First-principles data

As₃In₄P [Pmm2], mobile holes (h⁺) by r²SCAN with spin–orbit coupling (remark: The undoped crystal's own electrons and holes change the coefficient by 10 μV/K or more up to 10¹⁸ per cm³ at 600 K and up to 10¹⁹ at 900 K, and the second set's often at heavier doping and lower temperature too. Those values, of which some even have their sign reversed, hang on the gap, and on giving electrons and holes the same relaxation time. r2SCAN usually makes a gap too narrow. HSE06 gives these bands a gap of 0.59 eV) → (S²σ/τ)_max at T = 300 K 8.1 ×10¹⁰ W/(m K² s), (S²σ/τ)_max at T = 900 K 53 ×10¹⁰ W/(m K² s)
MgO (magnesium monoxide) [Fm3̄m], +4.5% shear strain between [001] and [110] by DFT-r2SCAN → lowest zone-centre optic mode frequency (negative when imaginary) 396.0 1/cm, average ε∞ 3.002, direction-averaged n(0) 1.733 [observed: unstrained MgO (Fm-3m): electronic permittivity 3 (from n squared); unstrained MgO (periclase, Fm-3m): refractive index 1.735 (at 589 nm)]
w-aluminium nitride, nitrogen self-interstitial by r²SCAN with HSE06 band edges → zero-phonon line for hole capture in charge state -1 2.81 eV, Franck–Condon relaxation energy on hole trapping by the -1 charge state 1.15 eV, emission peak energy for radiative hole capture in charge state -1 1.66 eV, photoluminescence linewidth at 300 K for recombination of a valence-band hole with the defect in charge state -1 0.73 eV
Y5ScN6 [C2/m], Mg on Y's site, site 4g at 0 0.34 0 by r²SCAN with HSE06 band edges → transition level ε(0/−1) measured from the VBM 0.00 eV, transition level ε(0/−1) measured down from the CBM 1.07 eV
FeRh₂Sc [Fm3̄m] by DFT-r2SCAN → theoretical density 8.57 g/cm^3, energy relative to the most stable decomposition products 41 meV atom⁻¹, atomisation energy per atom 5.51 eV/atom, total DOS at the Fermi energy 0.45 per eV per atom
CoPd₂PtSe₆ [R3̄] by DFT-r2SCAN → C33 77.62 GPa, C44 24.94 GPa, formation energy referenced to the R3̄ phases of CoPd₃Se₆ and CoPt₃Se₆ 33.68 meV atom⁻¹, Hill-averaged Poisson ratio 0.330, polycrystalline P-wave velocity 3.699 km/s, speed of sound (shear waves, polycrystal) 1.865 km/s
GaIrTa [P6̄m2] by DFT-r2SCAN (remark: metallic, and in good metals electrons carry most of the heat) → B/G 2.20, vl 4.96 km/s, shear sound velocity 2.64 km/s, average acoustic velocity 2.95 km/s, θ_Debye 353 K, minimal lattice thermal conductivity (k_min) 0.92 W/(m K)
Eu₂Na₃Sb₃Sr [Amm2] by DFT-HSE06 → calculated minimum direct energy gap 1.08 eV
AuLaO₄Ru [Pbam] by DFT-r2SCAN → calculated VBM–CBM gap 0.43 eV
MgPt [Pm-3m] by DFT-r2SCAN → unscreened plasma frequency 7.54 eV, √⟨v_F²⟩ 8.56 ×10⁵ m/s, figure of merit ρ0λ 7.96 ×10⁻¹⁶ Ω m²
GaMnZn₂ [I4/mmm] by DFT-r2SCAN → mean interband ε″ (800–2500 nm) 34
matlockite-type lead bromide fluoride by DFT-r2SCAN → mean Pb Bader volume 21.6 Å³, mean Br Bader volume 32.8 Å³, mean F Bader volume 13.2 Å³
AgCSO₃F₃ (silver(I) triflate) [R3̄] by r²SCAN+rVV10 → rigidity modulus 6 GPa, Young's modulus of elasticity 16 GPa
MoSc₂ [C2/m] by DFT-r2SCAN → unscreened plasma frequency 2.88 eV, √⟨v_F²⟩ 2.85 ×10⁵ m/s, figure of merit ρ0λ 18.9 ×10⁻¹⁶ Ω m², minimum plasma frequency 1.94 eV, max. plasma freq. 3.76 eV, ρλ product along the best axis 12.4 ×10⁻¹⁶ Ω m²
ScAl7N8 [Cm] by DFT-r2SCAN → incompressibility 199 GPa
AlSSi [R3̄m], at 300 K by r²SCAN+rVV10 → intragranular κ_lat along the a axis (grain size 100 nm) 22 W/(m K), lattice thermal conductivity along the b axis within a single 100 nm grain 22 W/(m K), lattice thermal conductivity along the c axis within a single 100 nm grain 1.3 W/(m K)
Ba3RhO6 [C2/m] by r²SCAN with spin–orbit coupling → MAE per unit volume 0.11 MJ/m³, magnetic anisotropy energy (MAE) 0.12 meV per magnetic atom
N₂SnTi₃ [P6₃/mmc] by DFT-r2SCAN → real part of the dielectric constant at a wavelength of 633 nm -7.9, imaginary part of the dielectric function at 633 nm 21
AgScTe2 [P-421m] by r²SCAN+rVV10 → electron DOS effective mass 2.3 mₑ, electron effective density of states (Nc) at 300 K 8.7e+19 cm⁻³, energy difference between the first and second conduction bands 0.00 eV, mh 0.38 mₑ, valence-band density-of-states effective mass 0.37 mₑ, NV (300 K) 5.6e+18 cm⁻³
Mg₂MnPd₄Sb [R3̄m] by DFT-r2SCAN → nearest-neighbour Mg–Pd distance 2.67 Å, nearest-neighbour Mn–Pd distance 2.72 Å, nearest-neighbour Pd–Sb distance 2.77 Å
monoclinic lanthanum(III) phosphate by HSEsol → polycrystalline shear modulus G 56.8 GPa, polycrystalline elastic modulus E 147 GPa, Poisson's ratio (polycrystalline average) 0.297, C11 267 GPa, C12 75.9 GPa, C13 72.9 GPa [observed: shear modulus 51 GPa (polycrystal), Young's modulus 133 GPa (polycrystal), Poisson's ratio 0.28 (monazite)]
Sr3Ca4Sn4 [Immm] by DFT-r2SCAN → energy above the ground-state hull 64 meV atom⁻¹, atomisation energy per atom 3.17 eV/atom, theoretical density 3.91 g/cm^3, formation enthalpy with spin-orbit coupling -0.735 eV/atom
AlGe₃Y₃ [Cmcm] by DFT-r2SCAN → ratio of absorption cross-section to particle volume for a small sphere suspended in water at wavelengths of 400 to 700 nm 13 μm²/μm³, ratio of absorption cross-section to particle volume for a small sphere suspended in water at wavelengths of 700 to 1350 nm 5.0 μm²/μm³
Ag6SnF12 [R-3], 119Sn Mössbauer spectrum by DFT-r2SCAN → δ(Sn) relative to CaSnO₃ or SnO₂ -0.21 mm/s, Mössbauer quadrupole splitting of tin -0.16 mm/s, Sn-site Vzz 1.88 ×10²¹ V/m², tin electric field gradient (EFG) asymmetry parameter 0.00
Ag6TiF12 [R-3] by DFT-r2SCAN → vibrational Helmholtz energy A_vib at 50 K 35 meV atom⁻¹, vibrational Helmholtz energy A_vib at 100 K 29 meV atom⁻¹, vibrational Helmholtz energy A_vib at 200 K 8 meV atom⁻¹, vibrational Helmholtz energy A_vib at 298 K -24 meV atom⁻¹, vibrational Helmholtz energy A_vib at 600 K -163 meV atom⁻¹, vibrational Helmholtz energy A_vib at 1000 K -406 meV atom⁻¹
ZrCo2Ga5 [I4/mmm] by DFT-r2SCAN → logarithmic derivative of the magnetic moment with respect to volume 6.34, bulk modulus under hydrostatic loading 124 GPa
C4H9Li2MoNO9 [C2/m] by r²SCAN+U+rVV10 → E_form -1.15 eV/atom
Ga₂Te₅ (digallium pentatelluride) [C2/m] by DFT-r2SCAN → calculated Kane energy EP of the lowest direct interband transition 0.12 eV
Cu₂SbSe₄ [P4̄2m] by DFT-r2SCAN → Cu-site Vzz 1.71 ×10²¹ V/m², copper electric field gradient (EFG) asymmetry parameter 0.56, magnitude of e²qQ/h at the Cu site 9.07 MHz, max. NQR freq. (Cu) 4.77 MHz, Sb-site Vzz -1.41 ×10²¹ V/m², antimony electric field gradient (EFG) asymmetry parameter 0.00
chalcopyrite zinc silicon diarsenide by DFT-r2SCAN → clamped-ion permittivity ε∞ computed with the r2SCAN functional 10.92 [observed: electronic permittivity 10.475 (along c)]
AgKNO₄Rb [P1̄] by derived from DFT (r²SCAN) → energy gap Eg of the r²SCAN calculation used as input to G₀W₀ 1.11 eV
K3RbBr4 [Cmmm] by PET-MAD-S 1.6+D3(BJ) (machine-learned potential) → lowest zone-centre optic mode frequency (negative when imaginary) 37.26 1/cm